Simulation summary

HSE06 run on Ba2YHfO6 [Fm-3m] finished: theoretical E_gap = 0.00 eV
HSE06 run on elpasolite K2NaAlH6 finished: theoretical E_gap = 3.49 eV
HSE06 run on NaLuTe2 [R-3m] finished: theoretical E_gap = 1.88 eV
HISS run on Mg6NiPtPd4 [I4/mmm] finished: theoretical E_gap = 0.00 eV
HSE06 run on Ti3Au [P4/mmm], (001)-plane biaxial strain: -1% finished: theoretical E_gap = 0.00 eV; vs experiment: unstrained Ti3Au (A15, Pm-3n): band gap = 0 eV (a metal, no gap)
HSE06 run on C4H12Cl3N4O2Rh [P-1] finished: theoretical E_gap = 4.20 eV
HSE06 run on SrV(BO3)2 [P-1] finished: theoretical E_gap = 2.93 eV
HSE03 run on FeCoPd4Ni10 [C2/m], uniaxially strained by +0.5% along [010] finished: theoretical E_gap = 0.00 eV
DD-r²SCANH run on Ba4S3O [P-43m] finished: theoretical E_gap = 4.28 eV
r²SCAN+rVV10 run on Ag2S2O5 [P1] finished: theoretical E_gap = 2.21 eV
HSE06+D3 run on NaAlTe2 [I-42d] finished: theoretical E_gap = 3.15 eV
HSE06 run on Ga4NAs2P [R3m] finished: theoretical E_gap = 0.00 eV
HSE06 run on Mg3Se2S [Cc] finished: theoretical E_gap = 3.85 eV
HSE03 run on (10-10) Ti4Ru surface [R-3m], 7.7 Å thick finished: theoretical E_gap = 0.00 eV
r²SCANh run on BaAg2SnS4 [I222], r²SCAN-relaxed geometry finished: theoretical E_gap = 1.39 eV; vs experiment: band gap = 1.77 eV (powder, UV-Vis-NIR diffuse reflectance)
r²SCAN+rVV10 run on Fr3TcO4 [Pmn21] finished: theoretical E_gap = 0.36 eV
r2SCAN run on AlTiTaN4 [I212121] finished: theoretical E_gap = 0.48 eV
HSE06 run on CaGeSe2 [Pm] finished: theoretical E_gap = 1.14 eV
r2SCAN run on Th2Fe9Si [P3m1] finished: theoretical E_gap = 0.00 eV
HSE06 run on Nb9O21(AsO4) [C2] finished: theoretical E_gap = 3.73 eV
LAK run on ordered Hf0.75Zr0.25N [Pm-3m] finished: theoretical E_gap = 0.00 eV
HSE06 run on ordered LiAlSe0.5S1.5 [C2] finished: theoretical E_gap = 4.36 eV
HSE12 run on KNaMgTe2 [I-4m2] finished: theoretical E_gap = 2.72 eV
HSE06 run on CsPaOSe2 [P21/m] finished: theoretical E_gap = 3.08 eV
HSE06 run on RbMgUCl6 [P-31c] finished: theoretical E_gap = 3.21 eV
HSE06 run on monoclinic Y2O3, (010)-plane biaxial strain: +4.5% finished: theoretical E_gap = 5.36 eV; vs experiment: unstrained Y2O3 (Ia-3): band gap = 5.6 eV (approximate value)
HSE06 run on Mg2ZnSe2S [Cmc21] finished: theoretical E_gap = 3.58 eV
HSE06 run on YMgO [Cmce] finished: theoretical E_gap = 0.00 eV
HSE06 run on ordered Mg0.5Hg0.25Zn0.25S [Pmn21] finished: theoretical E_gap = 2.87 eV
HSE06 run on Li2YO6I [R-3], at 4 GPa finished: theoretical E_gap = 5.02 eV
HSE06 run on Ba2CaSnTe4 [Ama2] finished: theoretical E_gap = 1.81 eV
DD-RSH-CAM run on CaAlNO [Pmc21] finished: theoretical E_gap = 4.04 eV